First-principles data

V2Mo2O11 in C2 was studied in r2SCAN+U (remark: without LO-TO splitting), where its top optical phonon equals 1023 cm⁻¹.

cinnabar-type HgO was studied in r2SCAN+D3(BJ) (remark: without LO-TO splitting), where its top optical phonon equals 575 cm⁻¹.

Pb$_2$Ir$_4$Cu$_3$ in P-3m1, no. 164 was studied in r2SCAN (remark: without LO-TO splitting), where its top optical phonon equals 213 cm⁻¹.

In4NAs3 in R3m (-2.4% biaxial strain in the (0001) plane) was studied in PBEsol (remark: without LO-TO splitting), where its top optical phonon equals 489 cm⁻¹.

Zn$_2$Ga$_3$Y$_3$N$_2$ in R-3m, no. 166 was studied in PET-OMat-S (machine-learned potential) (remark: without LO-TO splitting), where its top optical phonon equals 510 cm⁻¹.

Within r2SCAN, Mg$_2$BaF$_6$ in P4/mmm, no. 123 (remark: without LO-TO splitting) is found to have a top optical phonon of 644 cm⁻¹.

NaRb$_5$As$_2$ in P6$_3$/mmc, no. 194 was studied in r2SCAN+rVV10 (remark: has imaginary modes; without LO-TO splitting), where its top optical phonon equals 277 cm⁻¹.

Within GAM, ZnHg$_2$MgSe$_4$ in R3m, no. 160 (remark: without LO-TO splitting) is found to have a top optical phonon of 270 cm⁻¹.

SnPb$_3$SeTe$_3$ in P4/mmm, no. 123 (+3% (001) biaxial strain) was studied in LDA (remark: without LO-TO splitting), where its top optical phonon equals 126 cm⁻¹.

Within r2SCAN, NbInO$_3$ in R-3, no. 148 (remark: without LO-TO splitting) is found to have a top optical phonon of 757 cm⁻¹.

Within r2SCAN, Rh$_3$InSr$_2$O$_8$ in R3m, no. 160 (remark: without LO-TO splitting) is found to have a top optical phonon of 611 cm⁻¹.

Within PET-OMAD-S (machine-learned potential), Ga4PN2Sb in R3m (remark: doubtful: the cells may differ in a second way, such as a distortion that only some of them made, so their differences needn't come from the stated change; without LO-TO splitting) is found to have a top optical phonon of 661 cm⁻¹.

Within r2SCAN+U, CrAg$_2$F$_5$ in Immm, no. 71 (remark: without LO-TO splitting) is found to have a top optical phonon of 541 cm⁻¹.

SnAuCo$_2$ in P4/mmm, no. 123 (+2% (100) biaxial strain) was studied in PBEsol (remark: without LO-TO splitting), where its top optical phonon equals 228 cm⁻¹.

AlInS$_2$ in Cm, no. 8 was studied in MACE-MPA-0 (machine-learned potential) (remark: without LO-TO splitting), where its top optical phonon equals 457 cm⁻¹.

CdIn$_2$SrCl$_6$ in R3, no. 146 was studied in PBEsol (remark: without LO-TO splitting), where its top optical phonon equals 257 cm⁻¹.

orthorhombic TaLaO$_4$ (+2% axial strain in the [010] direction) was studied in r2SCAN (remark: without LO-TO splitting), where its top optical phonon equals 830 cm⁻¹. In experiments on unstrained TaLaO4 (P21/c), the highest zone-centre phonon is 832 cm⁻¹ (polycrystal, 97.5% dense, infrared reflectivity fit).

Within r2SCAN+rVV10, ZnCuAgGeTe$_4$ in I-4, no. 82 (remark: without LO-TO splitting) is found to have a top optical phonon of 223 cm⁻¹.

Within vdW-DF-cx, SnPbS$_3$ in C2/m, no. 12 (remark: without LO-TO splitting) is found to have a top optical phonon of 335 cm⁻¹.

NbTaIn$_2$O$_8$ in P2, no. 3 (+0.75% (010) biaxial strain) was studied in r2SCAN (remark: without LO-TO splitting), where its top optical phonon equals 808 cm⁻¹.

Within BLYP, LiBSe2 in I-42d (at 4.5 GPa) (remark: without LO-TO splitting) is found to have a top optical phonon of 588 cm⁻¹.

NaH$_3$N$_3$C$_3$O$_3$Cl in R3m, no. 160 was studied in r2SCAN (remark: without LO-TO splitting), where its top optical phonon equals 3302 cm⁻¹.

Within r2SCAN, Tl2BiInS4 in R-3m (remark: without LO-TO splitting) is found to have a top optical phonon of 266 cm⁻¹.

Within r2SCAN, GaBaH$_5$ in P2$_1$, no. 4 (remark: without LO-TO splitting) is found to have a top optical phonon of 1978 cm⁻¹.